DFT results

PBEsol+DMFT predicts that ZrNbSi2 [#187] (pressure: 5 GPa) has a Sommerfeld coefficient γ of 4.936 mJ/(mol K²).
PBEsol+DMFT gives FeGa [Pm-3m] a Sommerfeld coefficient γ of 17.674 mJ/(mol K²).
PBEsol+DMFT gives RuPdO2 [#166] a Sommerfeld coefficient γ of 11.872 mJ/(mol K²).
PBEsol+DMFT predicts that VAl4 [#229] has a Sommerfeld coefficient γ of 29.500 mJ/(mol K²).
PBEsol+DMFT gives Cu3Au-type Pd3Sn a Sommerfeld coefficient γ of 1.560 mJ/(mol K²).
PBEsol+DMFT gives ordered W0.375Mo0.625 [#123] a Sommerfeld coefficient γ of 1.336 mJ/(mol K²).
PBEsol+DMFT predicts that L12 Ni3In (uniaxial [110] strain of +2%) has a Sommerfeld coefficient γ of 27.152 mJ/(mol K²). In the lab, Ni3In (P63/mmc) shows a Sommerfeld coefficient of 51.6 mJ/(mol K²) (with the phonons' share taken from Ni₃Sn, at a low temperature, from the heat capacity, on a sintered polycrystal).
PBEsol+DMFT gives Y2Mn3FeAl4C2 [#69] a Sommerfeld coefficient γ of 58.50 mJ/(mol K²).
PBEsol+DMFT gives Zr2CrFe3 [R-3m] (remark: not the ground state) a Sommerfeld coefficient γ of 68.16 mJ/(mol K²).
PBEsol+DMFT gives TaMoS2Se2 [#160] a Sommerfeld coefficient γ of 6.744 mJ/(mol K²).
PBEsol+DMFT predicts that V2IrNi2Si4 [#156] (uniaxial [0001] strain of -1%) has a Sommerfeld coefficient γ of 40.275 mJ/(mol K²).
PBEsol+DMFT gives Co2S [#63] (pressure: 8 GPa) a Sommerfeld coefficient γ of 7.344 mJ/(mol K²).
PBEsol+DMFT gives Ni5B2 [#65] a Sommerfeld coefficient γ of 36.225 mJ/(mol K²).
PBEsol+DMFT predicts that HfZr2MoN4 [C2] has a Sommerfeld coefficient γ of 5.888 mJ/(mol K²).
PBEsol+DMFT predicts that V3Si4C7 [R3m] (at 7.5 GPa) has a Sommerfeld coefficient γ of 14.76 mJ/(mol K²).
PBEsol+DMFT predicts that orthorhombic LaTiO3 [#62] (uniaxial [001] strain of -0.8%) has a Sommerfeld coefficient γ of 12.405 mJ/(mol K²).
PBEsol+DMFT gives B2 TiAu (pressure: 7.5 GPa) a Sommerfeld coefficient γ of 12.460 mJ/(mol K²).
PBEsol+DMFT gives Ti4CO3 [Pm-3m] a Sommerfeld coefficient γ of 14.704 mJ/(mol K²).
PBEsol+DMFT gives Zr2TiZn [#131] a Sommerfeld coefficient γ of 12.688 mJ/(mol K²).
PBEsol+DMFT predicts that RhCo2Al4 [#166] has a Sommerfeld coefficient γ of 15.666 mJ/(mol K²).
PBEsol+DMFT gives ScNbSi [#129] a Sommerfeld coefficient γ of 9.996 mJ/(mol K²).
PBEsol+DMFT gives CsFeSb [P4/nmm] (at 8 GPa) a Sommerfeld coefficient γ of 12.918 mJ/(mol K²).
PBEsol+DMFT predicts that the (0001) face of Ni2AuSn2Sb2 [#166] (thickness t = 8.8 Å) has a Sommerfeld coefficient γ of 12.502 mJ/(mol K²).
PBEsol+DMFT gives Nb2NiAs [#11] a Sommerfeld coefficient γ of 6.720 mJ/(mol K²).